DFT results

## KF in Fm-3m, at 10 GPa
DFT (PBE) results
Cp (300 K): 46.02 J/(mol K)
S_298.15: 55.84 J/(mol K)
measured: KF (Fm-3m) at ambient pressure: heat capacity = 49.04 J/(mol K) (298 K), standard entropy = 66.6 J/(mol K) (298.15 K, evaluated compilation)

## hexagonal BaLiSb in P63/mmc
PET-OMAD, quasi-harmonic to first order, at constant pressure (on a structure that the potential relaxed and DFT didn't) results
C_p at 300 K (MLIP): 71.4 J/(mol K)

## tetragonal DyLa3C8 in P4/mmm
PBEsol, quasi-harmonic to first order, at constant pressure, with the electrons' part, if any results
C_p at 300 K (PBEsol): 239 J/(mol K)

## tetragonal TcW5Ti2 in P4/mmm
a learned potential, harmonic, on a structure that the potential relaxed and DFT didn't results
upper edge divided by lower edge of the lowest-frequency gap in the phonon spectrum computed with a machine-learning force field (1 without a gap): 1
MLIP zero-point energy E_ZPE: 34.0 meV/atom
MLIP vibrational entropy S_vib at 298 K: 242.4 J/(mol K)

## tetragonal SnSrAs2 in I4/mcm
PBEsol, harmonic results
ω_upper/ω_lower for the first phonon band gap (PBEsol, 1 if none): 1
harmonic ZPVE at the GGA-PBEsol level: 23.1 meV/atom
vibrational entropy at 298 K (PBEsol): 162.4 J/(mol K)

## Zr3Nb6Ge2C7 in P-3m1
PBEsol, quasi-harmonic to first order, at constant pressure, with the electrons' part, if any results
C_p at 300 K (PBEsol): 358 J/(mol K)

## Nb3V in Fm-3m
DFT (PBEsol) results
direction-averaged CLTE at 300 K: 7.728 ×10⁻⁶ K⁻¹
mean Gruneisen parameter ⟨γ⟩ (300 K): 1.683
Cp (300 K): 100.12 J/(mol K)
S_298.15: 137.64 J/(mol K)

## cubic Rh2LiSb in Fm-3m, element: Sb
PBEsol, harmonic results
ω_upper/ω_lower for the first phonon band gap (PBEsol, 1 if none): 1.8
harmonic ZPVE at the GGA-PBEsol level: 40.0 meV/atom
vibrational entropy at 298 K (PBEsol): 115.6 J/(mol K)
mean vibration frequency ⟨ω⟩ of antimony atoms with the PBEsol functional: 164 cm-1
antimony mean force constant ⟨F⟩ calculated with PBEsol: 216 N/m
DFT-PBEsol per-axis ⟨u²⟩^(1/2) of Sb at T = 0 K: 0.0316 angstrom

## monoclinic HfSiP2N6 in C2/c
PBEsol, harmonic, at constant volume results
vibrational heat capacity at 298 K from PBEsol harmonic phonon calculations: 145 J/(mol K)

## monoclinic NaRbSiO3 in P21
a learned potential, harmonic, on a structure that the potential relaxed and DFT didn't results
upper edge divided by lower edge of the lowest-frequency gap in the phonon spectrum computed with a machine-learning force field (1 without a gap): 1.07
MLIP zero-point energy E_ZPE: 70.6 meV/atom
MLIP vibrational entropy S_vib at 298 K: 139.2 J/(mol K)

## rhombohedral Mg2NaRbF6 in R3, element: Na
r2SCAN, harmonic results
first phonon band gap edge ratio from r2SCAN (upper/lower, 1 when there is no gap): 1
vibrational zero-point energy at the r²SCAN level: 47.6 meV/atom
r2SCAN vibrational entropy at 298 K: 257 J/(mol K)
mean vibration frequency of sodium atoms with the r²SCAN meta-GGA: 110 cm-1
mean force constant of Na (r2SCAN): 22 N/m
square root of the one-axis MSD of sodium atoms at 0 K calculated with the r²SCAN functional: 0.0877 angstrom

## cubic PbTlMgNa in F-43m
PBEsol, quasi-harmonic to first order, at constant pressure, with the electrons' part, if any results
C_p at 300 K (PBEsol): 102.8 J/(mol K)

## tetragonal BAlN2 in P-4m2
DFT (PBEsol) results
lowest Γ-point phonon frequency excluding acoustic modes (imaginary reported as negative): 423.4 cm-1
direction-averaged CLTE at 300 K: 3.350 ×10⁻⁶ K⁻¹
α_⊥c(300 K): 3.964 ×10⁻⁶ K⁻¹
c-axis coefficient of thermal expansion (CTE) at 300 K: 2.121 ×10⁻⁶ K⁻¹
mean Gruneisen parameter ⟨γ⟩ (300 K): 1.008
Cp (300 K): 51.88 J/(mol K)

## BaAlSiH in P3m1
PET-OMAD-S (machine-learned potential) results
direction-averaged CLTE at 300 K: 13.09 ×10⁻⁶ K⁻¹
mean Gruneisen parameter ⟨γ⟩ (300 K): 1.208
Cp (300 K): 75.00 J/(mol K)
S_298.15: 97.08 J/(mol K)

## perovskite potassium zinc fluoride (KZnF3) in Pm-3m
DFT (PBEsol) results
lowest Γ-point phonon frequency excluding acoustic modes (imaginary reported as negative): 120.0 cm-1
direction-averaged CLTE at 300 K: 14.23 ×10⁻⁶ K⁻¹
mean Gruneisen parameter ⟨γ⟩ (300 K): 1.232
Cp (300 K): 114.70 J/(mol K)
S_298.15: 151.15 J/(mol K)
measured: linear thermal expansion coefficient = 15 10⁻⁶/K (295 K, X-ray diffraction)

## cubic ZrHfBa2O6 in Fm-3m
r2SCAN, harmonic results
first phonon band gap edge ratio from r2SCAN (upper/lower, 1 when there is no gap): 1.13
vibrational zero-point energy at the r²SCAN level: 52.1 meV/atom
r2SCAN vibrational entropy at 298 K: 256 J/(mol K)
molar heat capacity at constant volume at 298 K (harmonic, r²SCAN): 208 J/(mol K)
octahedral rotation mode frequency (r2SCAN, negative means imaginary): 43 cm-1

## half-Heusler BiRhZr
PBEsol, quasi-harmonic to first order, at constant pressure results
C_p at 300 K (PBEsol): 72.3 J/(mol K)

## tetragonal palladium oxide (PdO)
PET-OMAD-S (machine-learned potential) results
S_298.15: 41.60 J/(mol K)
measured: standard entropy = 38.9 J/(mol K) (298.15 K)

## orthorhombic Ga8CaSr in Cmmm
DFT (PBEsol) results
direction-averaged CLTE at 300 K: 19.07 ×10⁻⁶ K⁻¹
mean Gruneisen parameter ⟨γ⟩ (300 K): 1.672
Cp (300 K): 248.6 J/(mol K)
S_298.15: 390.1 J/(mol K)

## face-centered cubic gold (Au), at a pressure of 4.5 GPa
PET-OMAD-S (machine-learned potential) results
direction-averaged CLTE at 300 K: 14.22 ×10⁻⁶ K⁻¹
mean Gruneisen parameter ⟨γ⟩ (300 K): 3.239
Cp (300 K): 25.47 J/(mol K)
S_298.15: 46.45 J/(mol K)
measured: Au (Fm-3m) at ambient pressure: linear thermal expansion coefficient = 14.3 10⁻⁶/K (298 K), Grüneisen parameter = 3.03 (293 K, from expansion); Au (cubic, Fm-3m) at ambient pressure: standard entropy = 48 J/(mol K) (298.15 K); Au (fcc, Fm-3m) at ambient pressure: heat capacity = 25.4 J/(mol K)

## rhombohedral W2Te3O15 in R-3c, element: Te
a learned potential, harmonic, at constant volume, on a structure that the potential relaxed and DFT didn't results
harmonic heat capacity at 298 K by a learned potential: 352 J/(mol K)

## DyGa3 in Pm-3m
r2SCAN, quasi-harmonic to first order, at constant pressure, with the electrons' part, if any results
r2SCAN-calculated heat capacity Cp at 300 K: 100.8 J/(mol K)

## cubic zinc indium sulfide (ZnIn2S4) in Fd-3m
PBEsol, harmonic results
ω_upper/ω_lower for the first phonon band gap (PBEsol, 1 if none): 1.03
harmonic ZPVE at the GGA-PBEsol level: 35.7 meV/atom
vibrational entropy at 298 K (PBEsol): 221.2 J/(mol K)

## trigonal EuB2O3F2 in P31m
a learned potential, harmonic, at constant volume, on a structure that the potential relaxed and DFT didn't results
harmonic heat capacity at 298 K by a learned potential: 120.0 J/(mol K)